Computed values

* C2H3KS3 (P21/c): r²SCAN+rVV10 field gradient Vzz (K) 0.92 ×10²¹ V/m², field gradient's asymmetry (K) 0.20, quadrupole coupling size (K) 1.34 MHz, highest NQR line (K) 0.675 MHz
* Zr3Co2Ga3 (P-62m), [1-100], [0001] shear strain component = +2.25%: r2SCAN meta-GGA density of states within about 0.2 eV of the Fermi level 0.522 states/eV per atom, energy relative to the unstrained cell 2.419 meV/atom, shear stress 2.059 GPa
* Sr2MgMoO6 (I4/m), Mn on Mg's site: r²SCAN with HSE06 band edges zero phonon line (electron capture at charge +3) 2.67 eV, relaxation energy (electron capture at charge +3) 0.49 eV, mean phonon energy (electron capture at charge +3) 59 meV, lower bound on the Huang Rhys factor (electron capture at charge +3) 8.3, classical barrier to nonradiative capture (electron capture at charge +3) 2.43 eV, emission peak if radiative (electron capture at charge +3) 2.18 eV
* Rb2NaEuF6 (I4/m): r2SCAN meta-GGA energy above hull 25 meV/atom, cohesive energy 4.37 eV/atom, density 4.32 g/cm³
* Rb3BrClF (P21/m): r2SCAN meta-GGA r2SCAN gap without the coupling 5.29 eV
* MgRh2Ga (P4/mmm): r2SCAN meta-GGA mean Bader basin volume (Mg) 5.1 Å³, mean Bader basin volume (Rh) 20.0 Å³, mean Bader basin volume (Ga) 11.1 Å³
* GaAl2P3 (I-4m2), uniaxially strained by +2.4% along [001]: MACE-MPA-0+D3(BJ) (machine-learned potential) energy relative to the unstrained cell 2.680 meV/atom, uniaxial stress, positive in tension 1.852 GPa
* Sr2Au3ZnIn4 (P-4m2): r2SCAN meta-GGA wavelength (dip in reflectance) 410 nm, reflectance (dip in reflectance) 43 %
* CaCeAs2 (R-3m): r²SCAN with spin–orbit coupling valence spin splitting 0.00 meV, valence spin splitting coefficient α 0.00 eV Å, conduction spin splitting 0.00 meV, conduction spin splitting coefficient α 0.00 eV Å
* SrGaGeH (P3m1): r²SCAN with spin–orbit coupling (remark: The undoped crystal's own electrons and holes change the coefficient by 10 μV/K or more up to 10¹⁸ per cm³ at 900 K, and the second set's often at heavier doping and lower temperature too. Those values hang on the gap, and on giving electrons and holes the same relaxation time. r2SCAN usually makes a gap too narrow. HSE06 gives these bands a gap of 0.97 eV) undoped conductivity over relaxation time (a, 600 K) 0.0049 ×10¹⁸ per Ω m s, undoped conductivity over relaxation time (a, 900 K) 0.12 ×10¹⁸ per Ω m s, undoped conductivity over relaxation time (c, 600 K) 0.0013 ×10¹⁸ per Ω m s, undoped conductivity over relaxation time (c, 900 K) 0.032 ×10¹⁸ per Ω m s
* AgScHfS4 (Imma): r2SCAN meta-GGA rms displacement along one axis at 298 K (Ag) 0.122 Å, rms displacement along one axis at 298 K (Sc) 0.100 Å, rms displacement along one axis at 298 K (Hf) 0.096 Å, rms displacement along one axis at 298 K (S) 0.094 Å
* ZrRhCu2 (I4/mmm): r2SCAN meta-GGA plasma energy 4.7 eV, root mean square Fermi speed 0.61 ×10⁶ m/s, coupling weighted logarithmic mean phonon energy 13 meV, coupling weighted root mean square phonon energy 17 meV, lambda times mean square phonon energy 71 meV², phonon energy below which half of lambda lies 14 meV
* VCo5 (Cmmm): DFT (PBEsol) (remark: doubtful) net magnetic moment 0.73 μB per atom
* Sr2HoRuO6 (P21/c): r2SCAN meta-GGA rms displacement at 298 K (Ru, a) 0.053 Å, rms displacement at 298 K (Ru, b) 0.053 Å, rms displacement at 298 K (Ru, c) 0.053 Å, rms displacement at 298 K (O, a) 0.087 Å, rms displacement at 298 K (O, b) 0.091 Å, rms displacement at 298 K (O, c) 0.089 Å
* Li2PbPuSe4 (P2/m): HSE06 hybrid DFT calculated least direct gap 0.52 eV
* BaSeS (Cmcm): r²SCAN+rVV10 shifted to the HSE06 gap calculated onset above band gap 0.19 eV, onset of direct absorption at 10 per μm 3.38 eV, direct absorption at 589 nm 2.3 per μm, efficiency of an ideal solar cell 0.5 μm thick by direct absorption 19.0 %
* Sr2GaSiP (P21/m), point defect Mg_Ga, in the growth environment that most promotes this defect: r²SCAN+rVV10 with HSE06 band edges formation energy with Fermi level in mid gap 0.95 eV
* MgZn2Mn3O8 (P1): r²SCAN+U elastic constant (C45) -7.2 GPa, elastic constant (C46) -1.4 GPa, elastic constant (C56) -5.4 GPa
* LaSiTe3 (P21/c): r²SCAN+rVV10 elastic constant (C44) 27.5 GPa, elastic constant (C55) 22.7 GPa, elastic constant (C66) 23.1 GPa, elastic constant (C15) -1.9 GPa, elastic constant (C25) 2.2 GPa, elastic constant (C35) 1.8 GPa
* Ba2BiVO6 (Cmc21): HSE06 hybrid DFT calculated band gap 4.03 eV
* Au8In2Sb (C2/m): r2SCAN meta-GGA mean interband ε2 from 800 to 2500 nm 59
* HgGa4Sb4Te (R3m), point defect C_Sb, Wyckoff position 3a (0, 0, 0.85): HSE06 hybrid DFT transition level above valence band (0/-1) 0.02 eV, transition level below conduction band (0/-1) 0.55 eV
* meisserite (Na5UO2(HSO4)(SO4)3·H2O): r2SCAN meta-GGA bulk over shear modulus 1.94, longitudinal sound speed 4.28 km/s, transverse sound speed 2.37 km/s, mean sound speed 2.64 km/s, Debye temperature 339 K, minimum lattice thermal conductivity 0.94 W/(m K)
* Na2Au2Ba2Te3Se (P1): DSH calculated band gap 3.09 eV
* LaCuZn2Ga (Imm2): r2SCAN meta-GGA absorption of a small sphere in water (400 to 700 nm) 22 μm²/μm³, absorption of a small sphere in water (700 to 1350 nm) 5.3 μm²/μm³
* Fm-3m Al(100) on Immm Li2PdO2(011): r²SCAN+rVV10 with HSE06 band edges (remark: this method failed a lab check: a barrier's change between two metals on one substrate) electron barrier 1.20 eV, hole barrier 2.04 eV
* MgCd3Zn2O6 (Pm), point defect Cu_Zn (site 1 of 2), on 1 of 4 sublattice sites: HSE06 hybrid DFT (remark: doubtful: it includes the strain energy of another functional's geometry) substitution energy 2.23 eV
* Sr6SiSn2 (P-62m): PET-MAD-S 1.6 (machine-learned potential) elastic constant C44 23.98 GPa, Poisson's ratio (Hill average) 0.262, longitudinal speed of sound in a polycrystal 3.623 km/s, transverse speed of sound in a polycrystal 2.059 km/s, elastic Debye temperature 205.2 K
* BaIn2O4 (P21/c): HSE06 hybrid DFT calculated least direct gap 2.80 eV, calculated band gap with spin-orbit coupling 2.80 eV, density 6.93 g/cm³, energy above competing phases 28 meV/atom [expt.: band gap 2.8 eV (monoclinic, powder, diffuse reflectance)]
* Fm-3m HfN(100) on F-43m CdTe(110): r²SCAN+rVV10 shortest distance across 2.89 Å, interface dipole -2.68 eV
* Co3Au (Pccm): r2SCAN meta-GGA density 12.27 g/cm³, energy above competing phases 18 meV/atom, cohesive energy 4.38 eV/atom, states at Fermi level 0.77 per eV per atom
* Nb7Ni (Im-3m), in the V7Ni lattice: DFT (PBEsol) density of states within about 0.2 eV of the Fermi level 0.709 states/eV per atom, shear modulus (Hill average) 151.6 GPa, Young's modulus (Hill average) 411.9 GPa, elastic constant C11 686.8 GPa, elastic constant C12 386.4 GPa, elastic constant C44 152.5 GPa